DFT results

We ran SOGGA on magnesium hexafluorotitanate in Fm-3m and found that its formation enthalpy is -3.46 eV atom⁻¹.
When normal spinel magnesium aluminate is calculated with revPBE, the formation enthalpy is -2.79 eV atom⁻¹. In the lab, MgAl2O4 (Fd-3m) shows a formation enthalpy of -2310.4 kJ/mol, or -3.4208 eV/atom (298 K).
When copper(II) sulfide in P63/mmc is calculated with HSE06 (remark: doubtful: it includes the strain energy of another functional's geometry), the formation enthalpy is 0.03 eV atom⁻¹. In the lab, CuS (hexagonal, P63/mmc) shows a formation enthalpy of -53 kJ/mol.
When GaAu4La in Cmcm is calculated with r2SCAN, the formation enthalpy is -0.53 eV atom⁻¹.
We ran PBEsol on Rb2LiAlH6 in Fm-3m and found that its formation enthalpy is -0.29 eV atom⁻¹.
We ran PET-OMat-S (machine-learned potential) on In2CuAu3 in P3m1 and found that its formation enthalpy is -0.01 eV atom⁻¹.
We ran r2SCAN on IrYP in P213 and found that its formation enthalpy is -1.36 eV atom⁻¹.
We ran r2SCAN on Al2MnY in Cmcm and found that its formation enthalpy is -0.43 eV atom⁻¹.
We ran r²SCAN+rVV10 on CdF2·H2O in Cmc21 and found that its formation enthalpy is -1.75 eV atom⁻¹.
When L12 Co3Ta in Pm-3m is calculated with r2SCAN, the formation enthalpy is -0.08 eV atom⁻¹.
We ran SOGGA11 on ordered PbS0.625Se0.375 in C2/m (C2/m ordering, 46% unlike pairs) (remark: doubtful: it includes the strain energy of another functional's geometry) and found that its formation enthalpy is -0.46 eV atom⁻¹.
We ran r2SCAN on Ga2ZnCa3 in Cmmm and found that its formation enthalpy is -0.40 eV atom⁻¹.
When Cu2SnS3 in Cc is calculated with HSEsol, the formation enthalpy is -0.46 eV atom⁻¹. In experiments on it, the formation enthalpy is -263.8 kJ/mol, or -0.4557 eV/atom (powder, measured enthalpy of 2CuS + SnS reaction).
When Sr2GaSbO6 in R-3 is calculated with HSE06, the formation enthalpy is -2.28 eV atom⁻¹.
We ran rSCAN on MgBePb2As4 in I-4 (remark: doubtful: it includes the strain energy of another functional's geometry) and found that its formation enthalpy is -0.18 eV atom⁻¹.
We ran r²SCAN+rVV10 on HoTb3K4S8 in R-3m and found that its formation enthalpy is -2.20 eV atom⁻¹.
We ran AM05 on ScZr4TiGe4 in P4/m and found that its formation enthalpy is -0.86 eV atom⁻¹.
We ran r2SCAN on Pd2CoSc4 in R-3m and found that its formation enthalpy is -0.56 eV atom⁻¹.
We ran r2SCAN on AlGa3In3P7 in R3m and found that its formation enthalpy is -0.46 eV atom⁻¹.
When Sn2AuPtLa in P4/nmm is calculated with r2SCAN, the formation enthalpy is -0.87 eV atom⁻¹.
When LaC2AtO6 in C2/c is calculated with r2SCAN, the formation enthalpy is -1.90 eV atom⁻¹.
When Y3Au4In2 in Amm2 is calculated with r2SCAN, the formation enthalpy is -0.87 eV atom⁻¹.
We ran r2SCAN on Nb2Pt3 in Immm and found that its formation enthalpy is -0.73 eV atom⁻¹.
We ran AM05 on Ni4PdTi in F-43m (remark: doubtful: it includes the strain energy of another functional's geometry) and found that its formation enthalpy is -0.35 eV atom⁻¹.
We ran MACE-MPA-0 (machine-learned potential) on V3CN2 in Amm2 and found that its formation enthalpy is -0.58 eV atom⁻¹.
When AuAc4O7 in C2/m is calculated with r2SCAN, the formation enthalpy is -3.06 eV atom⁻¹.
When Sn2CoLa6 in P-62m is calculated with AM05 (remark: doubtful: it includes the strain energy of another functional's geometry), the formation enthalpy is -0.43 eV atom⁻¹.
When a random alloy of BaFeIrP2 in I4/mmm is calculated with r2SCAN, the formation enthalpy is -0.89 eV atom⁻¹.
We ran r2SCAN on ZnPd2RuSc4 in R-3m and found that its formation enthalpy is -0.75 eV atom⁻¹.
We ran r2SCAN on Mg2PH in R-3m and found that its formation enthalpy is -0.55 eV atom⁻¹.
We ran r2SCAN on PdRh2W in Pmmn and found that its formation enthalpy is -0.18 eV atom⁻¹.
We ran r²SCAN+U on La7Cu16AuO32 in P1 and found that its formation enthalpy is -1.67 eV atom⁻¹.